Calculated properties

## Ag3BiTe3 (R-3), (10-10) surface, ending in Ag3BiTe3 over Ag3BiTe3, from the bulk band edges
DFT-HSE06 results
surface ionization energy: 5.3 eV

## SrTiO3 (Imma, no. 74), (011) surface plane, O-terminated, with Ti beneath, from the bulk band edges
DFT-r2SCAN results
surface ionization energy: 7.5 eV
experiment: SrTiO3 (cubic perovskite, Pm-3m): surface ionisation energy 7.5 eV ((001) face, photoelectron spectroscopy)

## MnTi2O4 (I41/a), (110) surface, ending in half a plane of Mn over O, from the bulk band edges
r2SCAN+U results
surface ionization energy: 3.9 eV

## Zn3Mn3O8 (C2/m), (20-1) surface, ending in Zn over O, from the bulk band edges
DFT-r2SCAN results
surface ionization energy: 5.3 eV

## BiHfSbO6 (P-31c, no. 163), (10-10) surface plane, terminated by Sb (out of HfSb), with half a layer of O, half a layer of O, Hf (out of HfSb) and Bi2O4 beneath, from the bulk band edges
DFT-HSE06 results
surface ionization energy: 6.3 eV

## ZnPdPt2O6 (Cmmm, no. 65), (010) surface plane, terminated by half a layer of ZnPd, with 2 O beneath, from the bulk band edges
DFT-r2SCAN results
surface ionization energy: 3.8 eV

## NaS2 (I-42d, no. 122), (110) surface plane, S-terminated, with 2 S beneath, from the bulk band edges
DFT-r2SCAN results
surface ionization energy: 6.0 eV

## CoB2S4O16 (P21/c), (10-2) surface, ending in half a plane of O over half a plane of O and S, from the bulk band edges
r2SCAN+U results
surface ionization energy: 9.2 eV